Computed values

formula & space group & system & method & remark & result & observed \\
\hline
orthorhombic C8H6AgF6N4P & Fdd2 & - & r2SCAN+rVV10 & - & electron effective mass along b 2.6 m_e; c-axis electron effective mass 6.0 m_e; a-axis electron effective mass 10 m_e & - \\
hexagonal BaTiSi3O9(0001)/trigonal BaZnO2(10-10) junction & - & - & r2SCAN+rVV10 with HSE06 band edges & - & VBM of BaTiSi3O9 relative to BaZnO2 -1.10 eV; CBM of BaTiSi3O9 relative to BaZnO2 -0.01 eV & - \\
In5S6 & P-3m1 & - & r2SCAN meta-GGA & - & density 4.70 g/cc; ΔE vs. competing phases 38 meV per atom; cohesive energy per atom 3.39 eV per atom; DOS(E_F) 0.09 per eV per atom & - \\
cubic AuScSi & F-43m & - & r2SCAN meta-GGA & - & mean atomic volume 19.5 Å3/atom & AuScSi (P-6m2): volume 17.42 Å³/atom (diffraction) \\
SnSi7 & P21/m & neutral Si vacancy (site 6 of 7), 32-atom cell, Si-rich & HSE06 hybrid DFT & doubtful: it includes the strain energy of another functional's geometry & ΔE_f 3.07 eV & - \\
tetragonal Ir4MgSi3Y2 & P-4m2 & - & r2SCAN meta-GGA & - & calculated energy gap 0.00 eV & - \\
monoclinic CMoN2Ta2 & Pm & - & AM05 & - & calculated energy gap 0.00 eV & - \\
Y2Pt3ZnAl4 & P-4m2 & - & r2SCAN meta-GGA & - & lightness (L*) 81; a* 2; CIELAB b* 12; C*_ab 12 & - \\